Computed values

We ran r2SCAN meta-GGA on Cr3Ti3Si5 (space group C2/m) and found that its energy above the convex hull is 19 meV atom⁻¹, its cohesive energy Ec is 4.90 eV/atom, its DOS at EF is 0.53 per eV per atom, its γ_band is 13.8 mJ/(mol K²) and its density is 5.02 g/cm^3.

We ran r2SCAN meta-GGA on In3PdIr2Y3 (space group P-62m) and found that its energy above the convex hull is 0.0 meV atom⁻¹, its cohesive energy Ec is 5.06 eV/atom, its DOS at EF is 0.59 per eV per atom, its γ_band is 12.51 mJ/(mol K²), its density is 9.55 g/cm^3 and its spin-orbit-corrected formation energy per atom is -0.836 eV/atom.

We ran r2SCAN meta-GGA on FeMnNpU (space group F-43m) and found that its energy above the convex hull is 0.0 meV atom⁻¹, its cohesive energy Ec is 4.49 eV/atom, its DOS at EF is 1.08 per eV per atom, its γ_band is 10.16 mJ/(mol K²), its density is 14.91 g/cm^3 and its spin-orbit-corrected formation energy per atom is -0.059 eV/atom.

We ran r2SCAN meta-GGA on Ni6Fe2V (space group C2/m) and found that its energy above the convex hull is 71 meV atom⁻¹, its cohesive energy Ec is 4.75 eV/atom, its DOS at EF is 0.76 per eV per atom, its γ_band is 16.02 mJ/(mol K²) and its density is 8.58 g/cm^3.

We ran r2SCAN meta-GGA on Y6NSe3S2 (space group C2/m) and found that its energy above the convex hull is 29 meV atom⁻¹, its cohesive energy Ec is 5.65 eV/atom, its DOS at EF is 0.31 per eV per atom, its γ_band is 8.8 mJ/(mol K²) and its density is 5.48 g/cm^3.

When GdBa2Cl7 (space group P21/c) is calculated with r²SCAN+rVV10, the lattice vibrational entropy at 50 K is 57 J/(mol K), the lattice vibrational entropy at 100 K is 153 J/(mol K), the lattice vibrational entropy at 200 K is 296 J/(mol K), the lattice vibrational entropy at 298 K is 389 J/(mol K), the lattice vibrational entropy at 600 K is 559 J/(mol K) and the lattice vibrational entropy at 1000 K is 686 J/(mol K).

When Os6Mo2CrSi3 (space group Immm) (fixed CrMo2Fe6Si3 cell) is calculated with PBEsol+DMFT, the Sommerfeld coefficient γ is 31.74 mJ/(mol K²).

When ZnHf3O (space group Cmcm) is calculated with r²SCAN, harmonic, at constant volume, the lattice specific heat at 298 K in the harmonic approximation (r2SCAN) is 114.5 J/(mol K).

When AuNiCa (space group Imma) is calculated with PBEsol+DMFT, the Sommerfeld coefficient γ is 3.441 mJ/(mol K²).

Experimentally, Li2Si2O5 (phase not stated) has a heat capacity of 138.07 J/(mol K) (298.15 K). When Li2Si2O5 (space group Pbcn) is calculated with r2SCAN meta-GGA, the heat capacity at 50 K and constant volume is 12.6 J/(mol K), the heat capacity at 100 K and constant volume is 42.3 J/(mol K), the heat capacity at 200 K and constant volume is 102.6 J/(mol K), the heat capacity at 298 K and constant volume is 141.3 J/(mol K), the heat capacity at 600 K and constant volume is 193.5 J/(mol K) and the heat capacity at 1000 K and constant volume is 211.5 J/(mol K).

We ran PBEsol+DMFT on V2ZrMoSe8 (space group P2/m) (at 1 gigapascals) and found that its Sommerfeld coefficient γ is 46.33 mJ/(mol K²).

When PdTe2 (P-3m1) is measured, the Sommerfeld coefficient is 6 mJ/(mol K²) (from 0.4 to 3 K, from the normal state's heat capacity, on a single crystal). When palladium ditelluride (PdTe2) (space group Pa-3) (at 4 gigapascals) is calculated with PBEsol+DMFT, the Sommerfeld coefficient γ is 3.036 mJ/(mol K²).

In experiments on SiO2 (alpha quartz, P3121), the standard entropy is 41.84 J/(mol K). In experiments on SiO2 (amorphous, silica glass), the linear thermal expansion coefficient is 0.56 10⁻⁶/K. In experiments on SiO2 (low quartz (α), P3121), the heat capacity is 44.39 J/(mol K) (298 K). In experiments on SiO2 (quartz, P3121), the Grüneisen parameter is 0.675 (298 K). When SiO2 (space group Pna21) is calculated with r2SCAN meta-GGA, the lowest zone-center optical phonon frequency (negative if imaginary) is 104.9 cm-1, the mean coefficient of linear thermal expansion at T = 300 K is 16.16 ×10⁻⁶ K⁻¹, the heat-capacity-weighted average of the mode Grüneisen parameters at 300 K is 0.530, the CP(T = 300 K) is 44.52 J/(mol K) and the S at 298.15 K is 43.98 J/(mol K).

When Ru3Pt (space group I4/mmm) is calculated with PBEsol+DMFT, the Sommerfeld coefficient γ is 11.292 mJ/(mol K²).

Measurements on Yb (Fm-3m) find a cohesive energy of 152.09 kJ/mol (sublimation enthalpy to atoms at 298 K). Measurements on Yb (fcc, Fm-3m) find a density of 6.972 g/cm³ (298 K). Measurements on Yb (phase not stated) find a Sommerfeld coefficient of 2.9 mJ/(mol K²) (0.4 to 4 K, low-temperature calorimetry). We ran r2SCAN meta-GGA on ytterbium (Yb) (space group P63/mmc) and found that its energy above the convex hull is 28 meV atom⁻¹, its cohesive energy Ec is 2.02 eV/atom, its DOS at EF is 1.11 per eV per atom, its γ_band is 2.62 mJ/(mol K²), its density is 8.23 g/cm^3 and its spin-orbit-corrected formation energy per atom is 0.000 eV/atom.

When Sn2Au2La (space group P21/m) is calculated with r2SCAN meta-GGA, the energy above the convex hull is 0.0 meV atom⁻¹, the cohesive energy Ec is 4.13 eV/atom, the DOS at EF is 0.37 per eV per atom, the γ_band is 4.40 mJ/(mol K²), the density is 10.44 g/cm^3 and the spin-orbit-corrected formation energy per atom is -0.684 eV/atom.